DFT results

| formula | symmetry | case | lab value | theory | volume [Å³/atom] |
|---|---|---|---|---|---|
| MgPt7Ag | P312 | - | - | DFT (PBE) | 15.8 |
| Tl2In2Te3 | R-3m | no spin | - | r2SCAN+rVV10 | 36.2 |
| ceria (CeO2) | Fm-3m | at 2 GPa | CeO2 (Fm-3m) at ambient pressure: volume 13.20 Å³/atom (diffraction) | MS2 | 13.1 |
| β′-AuZn | - | +0.5% uniaxial strain along [111] | unstrained AuZn (Pm-3m): volume 15.58 Å³/atom (diffraction) | DFT (PBE) | 16.3 |
| rhombohedral PoTe | R3, No. 146 | - | - | r2SCAN+rVV10 | 36.6 |
| hexagonal BaTiO3 | P63/mmc, No. 194 | - | volume 13.21 Å³/atom (296 K, diffraction) | r2SCAN meta-GGA | 13.2 |
| tetragonal Ga2Al4Si5P5 | P-4m2, No. 115 | - | - | r2SCAN meta-GGA | 20.6 |
| hexagonal GaBNAs | P-6m2, No. 187 | +0.5% biaxial strain in the (0001) plane | - | PET-OMAD-S+D3(BJ) (machine-learned potential) | 15.2 |
| orthorhombic Cu4NiO5 | Pmmn, No. 59 | - | - | r2SCAN meta-GGA | 10.0 |
| ScGaAl2N4 | P-42m | - | - | MACE-MPA-0 (machine-learned potential) | 11.8 |
| triclinic H2SeO3 | P-1, No. 2 | - | - | r2SCAN+rVV10 | 11.4 |
| double perovskite Ba2MgWO6 | - | - | volume 13.32 Å³/atom (diffraction) | PET-OMat-S (machine-learned potential) | 13.9 |
| NiAs-type IrSn | - | -0.8% biaxial strain in the (0001) plane | unstrained IrSn (P63/mmc): volume 19.05 Å³/atom (diffraction) | optB88-vdW | 20.4 |
| tetragonal RbTlBr3 | P4mm, No. 99 | - | - | r2SCAN+rVV10 | 37.4 |
| rhombohedral HfSiC2 | R3m, No. 160 | +1% uniaxial strain along [0001] | - | DFT (PBEsol) | 13.1 |
| cubic Pb4Te3S | Pm-3m, No. 221 | - | - | DFT-LDA | 30.9 |